Calculated properties

| Compound | Symmetry | Case | Functional | Remark | Calculated band gap [eV] | experimental value |
|---|---|---|---|---|---|---|
| At6Cs2Te | No. 225 | - | HSE06 hybrid DFT | - | 1.14 | - |
| tetralithium orthosilicate | No. 137 | - | HSE06 hybrid DFT | - | 7.15 | - |
| rock salt barium selenide | No. 225 | - | HSE06 hybrid DFT | - | 2.81 | band gap 3.7 eV |
| NbHg6 | Fm-3m | on the lattice of CrHg6 | GGA-PBEsol | - | 0.00 | - |
| C4N4Na2Pd | No. 82 | - | HSE06 hybrid DFT | - | 5.49 | - |
| Cd2Si2Sr | No. 164 | - | r2SCAN meta-GGA | - | 0.00 | - |
| B2GaN2 | No. 164 | - | r2SCAN+rVV10 | - | 0.00 | - |
| BiCuS2 | No. 36 | - | HSE06 hybrid DFT | - | 1.34 | BiCuS2 (Pnma): band gap 1.65 eV |
| RbCdIn2P3 | P3m1 | - | HSE06 hybrid DFT | - | 1.09 | - |
| Cu2NiPt | No. 139 | - | r2SCAN meta-GGA | - | 0.00 | - |
| palladium(II) sulfide | No. 131 | - | SCAN | doubtful: so small a gap may close between the k-points | 0.03 | PdS (P42/m): band gap 1.6 eV |
| CsHg2AsI2 | P-4m2 | - | HSE06 hybrid DFT | - | 1.27 | - |
| ordered K0.5Li0.5I | No. 194 | - | HSE06 hybrid DFT | - | 4.80 | - |
| Ti4AlC2Sn | P-6m2 | +4.5% shear strain between [11-20] and [0001] | LAK | - | 0.00 | - |
| cesium metagermanate | No. 12 | - | HSE06 hybrid DFT | - | 5.23 | - |
| PbBrCl | Pnma | - | HSE06 hybrid DFT | - | 4.35 | - |
| Ba2CoInO5 | No. 74 | - | r2SCAN+U | - | 1.79 | - |
| zinc blende aluminum antimonide | - | +1.5% (001) biaxial strain | GW (G0W0 from LDA) | - | 1.36 | unstrained AlSb (F-43m): band gap 1.6 eV |
| Ba2LaTaO6 | C2/m | (010) surface, 9.1 Å film | HSE06@PBE | - | 3.59 | - |
| epsilon-vanadium oxyphosphate | No. 9 | - | HSE06 hybrid DFT | - | 3.31 | - |
| LaCd2SbO6 | R3 | - | HSE06 hybrid DFT | - | 3.23 | - |
| ordered Mg0.8Zn0.2O | No. 166 | - | r2SCANh | - | 5.23 | - |
| fluorite-type SrCl2 | Fm-3m | - | DD-r2SCANH with spin-orbit coupling | - | 8.45 | band gap 7.5 eV (Cl K and L2) |
| BrILu2O2 | No. 25 | - | HSE06 hybrid DFT | - | 4.17 | - |
| Mg2N2Sr | No. 164 | +0.8% (0001) biaxial strain | GGA-PBEsol | - | 1.78 | - |
| CsCl-type MgPd | - | - | SCAN | - | 0.00 | - |
| NaAl3P2Se2 | P-4m2 | - | DD-RSH-CAM with spin-orbit coupling | - | 3.09 | - |
| Ti(SO3)(SO4) | P-3 | - | r2SCAN meta-GGA | - | 2.58 | - |
| CuMoRbS4 | No. 82 | - | r2SCAN meta-GGA | - | 1.35 | - |
| O6PoRa2Ti | No. 44 | - | r2SCANh | - | 3.85 | - |
| NaZnAs | Pca21 | start: r²SCAN | GW (G0W0 from r2SCAN) | - | 1.57 | - |
| Janus SSeSn | - | +2.4% (0001) biaxial strain | PBEsol+D3(BJ) | - | 0.22 | SSeSn (alloy, P-3m1): band gap 1.59 eV (nanostructure, diffuse reflectance) |